Table 5. Electron affinity of some elements
Element	EA (kJ/mol)
aluminum (Al)	42
terbium (Tb)	13
boron (B)	27
gallium (Ga)	29